First-principles data

formula; symmetry; system; functional; remark; result; lab value
TaNbMn2; P4/mmm; (100) surface, ending in TaNb over 2 Mn; DFT-r2SCAN; -; vacuum work function 4.41 eV; -
demicheleite-(Cl) (BiSCl); Pnma, orthorhombic; -; r2SCANh; -; mean atomic volume 27.2 Å³ per atom; volume 25.33 Å³/atom (diffraction)
TaTe3; P21/m; -; r2SCAN+rVV10; -; formation energy -0.34 eV/atom; -
C4H4O3N2; P-1, triclinic; -; r2SCAN+rVV10; -; formation energy -0.57 eV/atom; -
RuOs; Pmma, orthorhombic; -; DFT-r2SCAN; -; total magnetic moment per atom 0.00 μB per atom; -
LaIn2BiTe4; P2/m, monoclinic; +2.4% equibiaxial strain in (001); DFT-PBEsol; -; mean atomic volume 34.5 Å³ per atom; -
Li7N2H; R-3m, rhombohedral; -; r2SCAN + spin-orbit coupling; -; "valence-band spin splitting 0.00 meV; valence-band spin-splitting constant 0.00 eV Å; conduction band spin-splitting energy 0.00 meV; CB spin-splitting coefficient α 0.00 eV Å"; -
Ca2HgO3; P-3m1, trigonal; -; DFT-HSE06; -; formation energy -2.07 eV/atom; -
Ca2HfPt4Ge3; P-4m2, tetragonal; -; DFT-r2SCAN; -; "calcium electric field gradient (V_zz) -0.71 ×10²¹ V/m²; η_Q(Ca) 0.23; magnitude of C_Q(Ca) 0.696 MHz; Ca NQR frequency ν_NQR (highest line) 0.148 MHz; η_Q(Hf) 0.00"; -
TiSn9O20; C2/m, monoclinic; -; DFT-HSE06; -; "D_calc 6.71 g cm⁻³; energy above the convex hull of competing phases 13 meV atom⁻¹"; -
Heusler ScCo2Sn; -; +1.5% equibiaxial strain in (001); r2SCAN+rVV10; -; total magnetic moment per atom 0.30 μB per atom; unstrained ScCo2Sn (Fm-3m): saturation moment per atom 0.255 μB (at 4.2 or 5 K)
La2RuZn; P2_1/m, monoclinic; -; DFT-r2SCAN; -; "Ru–Zn nearest-neighbor distance 2.69 Å; La–Ru nearest-neighbor distance 2.82 Å"; -
Sr5As4; Cmce, orthorhombic; CB electrons; HSE06 + spin-orbit coupling; -; "(PF/τ)_max (300 K) 31 ×10¹⁰ W/(m K² s); (PF/τ)_max (600 K) 52 ×10¹⁰ W/(m K² s); (PF/τ)_max (900 K) 62 ×10¹⁰ W/(m K² s)"; -
NaLi3ZrSe4; P-43m, cubic; -; WC; -; frequency of the lowest Γ-point optical mode (negative values denote imaginary frequencies) 55.50 cm-1; -
AuBiSb; P213; -; r2SCAN+rVV10; -; "modulus of elasticity in shear 25.4 GPa; Young modulus 68.9 GPa; Poisson's ratio ν 0.36; D_calc 11.1 g cm⁻³; bulk modulus of elasticity 80.8 GPa; universal anisotropy index A^U 0.26"; -
Ag5Se; Cmmm; -; DFT-r2SCAN; -; "elastic constant C11 115 GPa; elastic constant C12 72.2 GPa; elastic constant C13 86.1 GPa; elastic constant C22 108 GPa; elastic constant C23 75.9 GPa; elastic constant C33 113 GPa"; -
Fe5O6; P21; gap: own, wavelength: 589, thickness: 30; r2SCAN+U with independent particles and r2SCAN+U's gap; -; "spread in the absorption edge across light polarizations 0.00 eV; absorption coefficient at 589 nm 3.84 per μm; theoretical maximum solar cell efficiency for a film 30 nm thick 13.5 %; high-frequency dielectric constant ε_∞ in the independent-particle approximation 6.46"; -
DyTmAg2Te4; Cmm2, orthorhombic; -; r2SCAN+rVV10; 4f levels left out; "formation energy relative to the convex hull 0.0 meV atom⁻¹; D_calc 7.65 g cm⁻³; formation enthalpy with spin-orbit coupling -1.051 eV/atom"; -
Ag2InSiTe4; Fmm2, orthorhombic; -; r2SCAN+rVV10; -; "abs. cross section per particle volume (small sphere in water, 400–700 nm) 7.5 μm²/μm³; abs. cross section per particle volume (small sphere in water, 700–1350 nm) 7.6 μm²/μm³"; -
amorphous Ta0.58Si0.19Ti0.16Hf0.07O2.29; -; -; r2SCAN+rVV10; a learned potential made the glass; "k_min(300 K) in the Cahill-Pohl model 0.83 W m-1 K-1; Cahill–Pohl κ_min in the high-temperature limit 0.90 W m-1 K-1; speed of sound (longitudinal) 4.31 km s⁻¹; transverse sound velocity 2.46 km s⁻¹"; -
Cd5Te4S; R3m; -; r2SCAN+rVV10; -; "max. phonon frequency 281 cm-1; frequency of the uppermost LO branch as q → 0 281 cm-1; average phonon frequency 112 cm-1; θ_D (from mean phonon frequency) 215 K; largest phonon band gap 33 cm-1; zero-point energy correction 20.9 meV atom⁻¹"; -
Li4Hf3S8; R-3m, rhombohedral; -; DFT-r2SCAN; -; "effective mass of holes in the a–b plane 0.60 m_e; c-axis hole mass m_h,c 7.0 m_e"; -
FeSc4Br5; P4_2/nnm, tetragonal; -; r2SCAN+rVV10; -; "average atomic basin volume of iron from Bader analysis 26.1 Å3; average atomic basin volume of scandium from Bader analysis 11.9 Å3; average atomic basin volume of bromine from Bader analysis 33.1 Å3"; -
Ta7V6(10-11) surface; R-3m, rhombohedral; d_slab = 4.3 Å; r2SCAN+rVV10; -; specific surface energy 3.20 J m⁻²; -